Calculated properties

| Crystal | Space group | Case | Theory | Mean atomic volume [Å³ per atom] | experiment |
|---|---|---|---|---|---|
| Y2STeH2 | P-3m1 | - | r2SCAN | 17.3 | - |
| CrPt5P (chromium platinum phosphide) | P4/mmm | spins ferromagnetic | r2SCAN | 15.1 | - |
| Ag-Cu compound AgCu5 | P4/mmm | - | MACE-MPA-0 (machine-learned potential) | 13.1 | - |
| CaPAs | P2_1/m | - | r2SCAN | 21.9 | - |
| D022 VAl3 | I4/mmm | - | BLYP | 15.2 | - |
| Mg-Cu compound Mg5Cu | C2/m | - | r2SCAN | 20.0 | - |
| Ca-Pt-Zn compound Ca2Pt2Zn | Immm | - | MACE-MPA-0 (machine-learned potential) | 21.4 | - |
| KCN | Cc | at 0.5 GPa | r2SCAN | 22.0 | - |
| Mo-Cu-Ni-Al compound Mo10CuNiAl4 | I-42m | - | PBEsol | 14.6 | - |
| La6Te4SO | C2/m | - | HSE06 | 29.0 | - |
| NaLaMgTeO6 | P2_1 | - | PBEsol | 12.1 | - |
| Pb3ZnSn2Te6 (lead zinc tin telluride) | Amm2 | - | r2SCAN | 32.7 | - |
| Ni-Pd-Cd compound Ni2PdCd4 | I4/mmm | - | r2SCAN | 16.3 | - |
| LiBaCuTe2 (lithium barium copper telluride) | Fddd | - | r2SCAN | 27.1 | - |
| KCuTiSe2S | P21/m | - | r2SCAN | 22.2 | - |
| La4Ga2Al4SnGe | Imm2 | - | r2SCAN+SOC | 25.0 | - |
| HgZn2CdSSe3 | Cm | +1.5% biaxial strain in the (001) plane | PBEsol | 24.6 | - |
| BaCaZnSe3 (barium calcium zinc selenide) | P1 | P1 order with 61% unlike pairs | r2SCAN | 28.6 | - |
| RuTeS | Pmn2_1 | - | r2SCAN+rVV10 | 19.0 | - |
| LaInCu2Te4 (lanthanum indium copper telluride) | P2/m | - | PET-OMat-S (machine-learned potential) | 30.0 | - |
| 2H-WSe2 | P63/mmc | at 1.5 GPa | r2SCAN+rVV10 | 20.1 | WSe2 (P63/mmc) at ambient pressure: volume = 20.15 Å³/atom (diffraction) |
| SrTa2Si2C | P4/mmm | - | HSE06 | 17.7 | - |
| ZB GaAs | - | - | r2SCAN | 22.7 | volume = 22.59 Å³/atom (diffraction) |
| AlGaNAs | Pmm2 | - | PBEsol | 16.0 | - |
| Ga8Al7SbAs16 | I-42m | - | HSE06 | 23.6 | - |
| Y-Ni-In compound YNiIn | P-62m | +2% biaxial strain in the (10-10) plane | SevenNet-l3i5 (machine-learned potential) | 20.7 | - |
| MgGa2SiAs4 | I-42m | - | r2SCAN+rVV10 | 22.9 | - |
| InGaSnF6 (indium gallium tin fluoride) | P3m1 | - | r2SCAN+rVV10 | 15.6 | - |
| Ti-W-Ru compound Ti5WRu4 | P4/mmm | - | PBEsol | 14.4 | - |
| Sc3PtN (scandium platinum nitride) | Cmcm | - | r2SCAN | 16.5 | - |
| ZnHfO3 (zinc hafnium oxide) | I4/mcm | - | r2SCAN | 12.1 | - |
| Ta3Si2N | P4132 | - | r2SCAN | 13.6 | - |